DFT results

We ran SCAN+rVV10 on distorted 1T-NbTe₂ and found that its volume is 26 Å³/atom. In the lab, it shows a volume of 26.20 Å³/atom (diffraction).
We ran HSE06+D3 on C₇H₅P (Pc, no. 7) (-0.5% uniaxial strain along [010]) and found that its volume is 12 Å³/atom.
We ran LDA on RuNiCu (Imm2) and found that its volume is 11 Å³/atom.
We ran rMS-RPBEl on Ba₄PoTe₃ (Pm-3m, no. 221) and found that its volume is 46 Å³/atom.
We ran r²SCAN+D4 on In₅N₄P (R3m, no. 160) (-2.25% uniaxial strain along [0001]) and found that its volume is 17 Å³/atom.
When Zn₃MgLi₄As₄ (P-43m, no. 215) is calculated with PBEsol, the volume is 18 Å³/atom.
We ran PBEsol on Ga₄Si₃P₃N₁₃ (P-43n, no. 218) and found that its volume is 11 Å³/atom.
When Nb₃Ta₅ (P4/mmm, no. 123) is calculated with PET-OMAD-S (machine-learned potential), the volume is 18 Å³/atom.
We ran r²SCAN+U+rVV10 on C4H9Li2MoNO9 (C2/m) and found that its volume is 9 Å³/atom.
We ran r²SCAN+U on FeLi₆O₄ (P4₂/nmc, no. 137) and found that its volume is 9 Å³/atom.
When Ga₃Mn₅ (Cmmm, no. 65) is calculated with r2SCAN, the volume is 14 Å³/atom.
When CsSeO₄ (P-1, no. 2) is calculated with MACE-MPA-0 (machine-learned potential), the volume is 21 Å³/atom.
When AlIn₂ (P2₁/c, no. 14) is calculated with r2SCAN, the volume is 23 Å³/atom.
We ran r²SCAN+rVV10 on C₃H₁₄FGe₂InN₂O₇ (P-1, no. 2) and found that its volume is 9 Å³/atom. Measurements on it find a volume of 9.74 Å³/atom (293 K, diffraction).
We ran r2SCAN on CuCa₄P₃ (P6₃/mmc, no. 194) and found that its volume is 23 Å³/atom.
We ran MACE-MPA-0 (machine-learned potential) on Sc9Al3O2 (P-3m1) and found that its volume is 18 Å³/atom.